Simulation summary

compound	symmetry	system	functional	remark	work function [eV]	experimental value
Dy3Cu4Ge4	Immm	(121) surface	r2SCAN	-	3.97	-
La2MgNi2	P4/mbm	(310) surface, no spin	r2SCAN	-	3.02	-
rock-salt indium(II) selenide	Fm-3m	(331) surface plane	r2SCAN	-	4.24	InSe (R3m): work function 4.5 eV ((001) face, XPS secondary-electron cutoff)
δ-yttrium(II) hydride	-	(331) surface plane	PBE	-	2.17	-
LaFe2Ge2	I4/mmm	(100) surface plane, 10.2 Å thick film	optB88-vdW	doubtful	4.22	-
LaY	P63/mmc	(10-10) surface plane	PBE	-	3.11	-
B2 ScRu	Pm-3m	(211) surface plane	PBE	-	3.71	-
TaNiAs2	Pnma	(001) surface, no spin	r2SCAN	-	5.19	-
PdAg10Sb	C2/m	(001) surface plane	PBEsol	-	4.49	-
bcc columbium	-	(001) surface plane, 11.6 Å thick film	revPBE	-	3.36	work function 4.02 eV (bcc, single crystal, (001) face)
CrCo	P4/mmm	(110) surface plane, 5.2 Å thick film	PBEsol	doubtful	4.72	-
NiBr2 (nickelous bromide)	-	Br-site S (S_Br) in a sheet, on 1 of 24 sublattice sites	PBEsol	-	5.38	-
MnFeCo	I4mm	(100) surface, 5.6 Å film	PBEsol	-	4.08	-
Nb2AsP	Pmm2	(100) surface plane, 5.1 Å thick film	optB88-vdW	-	4.73	-
SrB2C2	P4/mbm	(001) surface	r2SCAN	-	1.96	-
TiAl3-type Pd3In	I4/mmm	(100) surface	r2SCAN+rVV10	-	4.74	-
Hf2Ti3Ni2Os3	Immm	(010) surface plane, non-spin-polarized	r2SCAN	-	3.81	-
C54-titanium disilicide	-	(001) surface plane, 4.3 Å thick film	PBE	-	4.01	TiSi2 (Fddd): work function 4.1 eV
FeCo	P-6m2	(11-20) surface plane, 7.3 Å thick film	PBEsol	doubtful	4.65	-
BaIrP	P213	(110) surface	PBE	-	1.99	-
Ga2Ta3	P4/mbm	(100) surface plane, 10.2 Å thick film	PBEsol	-	4.47	-
ZrC (zirconium(IV) carbide)	-	film, in (001) orientation,, ~9 Å thick, outermost Zr replaced by Hf	PBE	-	4.00	-
PdPtCu	C2/m	(110) surface plane	r2SCAN	-	4.79	-
TiRuNiAl	P4mm	(110) surface plane, 4.3 Å thick film	PBEsol	-	4.62	-